{"formula": "PdVGeSi", "sg": "Pmn2_1", "xc": "PET-OMat-S (machine-learned potential)", "volume [Å³ per atom]": 15}
{"formula": "PdF4", "sg": "Fdd2", "xc": "DFT-r2SCAN", "volume [Å³ per atom]": 13, "experiment": "volume 12.57 Å³/atom (diffraction)"}
{"formula": "MgNa2GeO4", "sg": "Pc", "xc": "DFT-r2SCAN", "volume [Å³ per atom]": 13}
{"formula": "La2GaSi3", "sg": "C2", "xc": "DFT-r2SCAN", "volume [Å³ per atom]": 22}
{"formula": "CuIr2Ru", "sg": "P4/mmm", "xc": "DFT-PBEsol", "volume [Å³ per atom]": 13}
{"formula": "InCdIBr4", "sg": "C2/m", "xc": "r2SCAN+rVV10", "volume [Å³ per atom]": 39}
{"formula": "Al3As2Sb", "sg": "Cmc2_1", "xc": "DFT-r2SCAN", "volume [Å³ per atom]": 25}
{"formula": "SnNpNa2O6", "sg": "P2_1/c", "xc": "DFT-r2SCAN", "volume [Å³ per atom]": 13}
{"formula": "Pt2CaLiSi2", "sg": "P-3m1", "xc": "DFT-r2SCAN", "volume [Å³ per atom]": 17}
{"formula": "Cu2Pd3Ge", "sg": "Cmmm", "case": "-2% uniaxial strain along [010]", "xc": "DFT-PBEsol", "volume [Å³ per atom]": 13}
{"formula": "CuLa2", "sg": "I4/mmm", "xc": "DFT-r2SCAN", "volume [Å³ per atom]": 29}
{"formula": "AlGaLiSc", "sg": "Pmmm", "xc": "SevenNet-l3i5 (machine-learned potential)", "remark": "doubtful: it relaxed to a cell whose proportions differ from the given one's by over 8%", "volume [Å³ per atom]": 17}
{"formula": "Pb2HgUO8", "sg": "Pmmm", "xc": "DFT-r2SCAN", "volume [Å³ per atom]": 15}
{"formula": "BiPbIO6", "sg": "P312", "xc": "DFT-r2SCAN", "volume [Å³ per atom]": 16}
{"formula": "CaBiSbTiO6", "sg": "R3", "xc": "rev-vdW-DF2+U", "volume [Å³ per atom]": 14}
{"formula": "CuEr3GeS7", "sg": "P6_3", "xc": "r2SCAN+rVV10", "volume [Å³ per atom]": 20}